r²SCAN + spin-orbit coupling run on IrSbSe4 [C2/m], electrons (remark: The undoped crystal's own electrons and holes change the coefficient by 10 μV/K or more up to 10¹⁸ per cm³ at 600 K and up to 10¹⁹ at 900 K, and the second set's often at heavier doping and lower temperature too. Those values, of which some even have their sign reversed, hang on the gap, and on giving electrons and holes the same relaxation time. r2SCAN usually makes a gap too narrow. HSE06 gives these bands a gap of 0.95 eV) finished: 300 K Seebeck coefficient when doped to 1e+18 carriers per cubic centimeter = -565 uV/K, 300 K Seebeck coefficient when doped to 1e+19 carriers per cubic centimeter = -373 uV/K, 300 K Seebeck coefficient when doped to 1e+20 carriers per cubic centimeter = -213 uV/K, 300 K Seebeck coefficient when doped to 1e+21 carriers per cubic centimeter = -88 uV/K
SCAN run on calcite-type vanadium borate [No. 167] finished: net magnetic moment μ = 0.40 μB/atom [lab value: net moment 0.362 μB/atom (from static magnetisation)]
r²SCAN run on monoclinic KNa2PO3S [No. 8], (001) in-plane biaxial strain of -1% finished: energy relative to the unstrained structure = 0.568 meV/atom, average in-plane stress (σxx + σyy)/2 (tensile > 0) = -0.568 GPa
r²SCAN+U, by a search for non-collinear orders run on MnFe6In3GaTiO18 [P3] finished: net magnetic moment (non-collinear calculation) = 5.00 μB per formula unit